Computed values

SrMnAsF (space group P4/nmm), double counting: following, kelvin: 600 | PBEsol+DMFT at 600 K | DMFT magnetic-ion character of the band-edge states (lesser of the two edge values, 0 if there is no gap or a broad band defines it): 20 %
Na3Cu3P2 (space group P-3m1) | an optimally tuned hybrid with spin-orbit coupling | computed energy band gap: 1.6 eV
RbC4PO3 (space group P1) | r²SCAN+rVV10 | shear modulus G: 38 GPa | modulus of elasticity in tension: 96 GPa
SiGe (space group P3m1) | GFN1-xTB (tight binding) | softest optical mode frequency at q = 0 (negative if unstable): 49.63 cm-1
TlAgF6 (space group P-1) | r2SCAN | lowest optical phonon frequency at Γ: 76 cm-1 | highest Γ-point phonon frequency without LO–TO splitting: 562 cm-1
CaZn2P2 (space group P-3m1) | revPBE | reciprocal of the direction-averaged inverse hole effective mass: 0.230 m_0
Lu2InGaO6 (space group P-6m2) | PBE | reciprocal of the direction-averaged inverse hole effective mass: 1.183 m_0
NaBF4 (space group C2221) | PBE | calculated density: 1.41 g/cm3 | energy relative to competing phases: 27 meV atom⁻¹ | cohesive energy per atom: 4.92 eV atom⁻¹; vs measured: NaBF4 (phase not stated): density 2.47 g/cm³ (298 K, orthorhombic crystals)
Na5Co2F12 (space group P1) | PBE+U (remark: the magnetic order is undecided) | max. atomic moment: 0.88 μ_B | net magnetization: 0.05 T | E(lowest non-FM order) − E(FM): -8 meV per magnetic atom
LuNi4Sn(1 0 0) surface (space group F-43m), spin-unpolarized | PBE | work function Φ: 3.5 eV
LiSrCo4P4 (space group P4/mmm) | PBEsol | total magnetic moment per atom: 0.0 μB per atom
CaAl (space group Cmcm) | r2SCAN | formation energy per atom: -0.3 eV atom⁻¹
zinc-blende BAs, (111) biaxial strain, ε = +1.6% | optB88-vdW | electron effective mass m*: 0.31 m_0
BaCrSeS (space group P21/m) | PBE | computed direct gap E_g^dir: 0.85 eV
TeBr4 (space group I-43m) | r²SCAN+D4 | V/N: 35 Å³/atom
B1 CaO, at 15 gigapascals | PBEsol | V/N: 12 Å³/atom; vs measured: CaO (Fm-3m) at ambient pressure: volume 13.92 Å³/atom (298 K, diffraction)
Ca4In2N (space group Cmmm) | PBEsol | logarithmically averaged phonon energy ħω_log: 12.4 meV | twice the first moment of the Eliashberg function α²F(ω): 70 meV²
Na2NiIO6 (space group P21/c) | r²SCAN+U | total magnetic moment per atom: 0.3 μB per atom
LuHgSn (space group F-43m) | PET-OMAD-S (machine-learned potential) | softest optical mode frequency at q = 0 (negative if unstable): 107.0 cm-1
ordered Ge0.125Si0.875 (space group Pmm2), at 4 gigapascals | GFN1-xTB (tight binding) | softest optical mode frequency at q = 0 (negative if unstable): 84.37 cm-1
Be5Pd (space group F-43m) | LDA | DOS within ~0.2 eV of E_F: 0.135 states/eV per atom | Hill shear modulus: 146.4 GPa | E_Hill: 338.1 GPa | single-crystal elastic constant C11: 371.6 GPa | single-crystal elastic constant C12: 59.24 GPa | single-crystal elastic constant C44: 140.2 GPa
Sc4MgH6 (space group I4/mmm) | r2SCAN | calculated density: 2.72 g/cm3 | energy relative to competing phases: 8 meV atom⁻¹ | cohesive energy per atom: 3.51 eV atom⁻¹ | DOS(E_F): 0.29 per eV per atom
Cs2CdPdF6 (space group Fm-3m) | r²SCAN+rVV10 | K_0: 73 GPa
CsIO3 (space group R3m), neutral interstitial oxygen (O_{i}), 35-site supercell, all Δμ = 0 relative to the elemental phases | r2SCAN | ΔE_f: 1.7 eV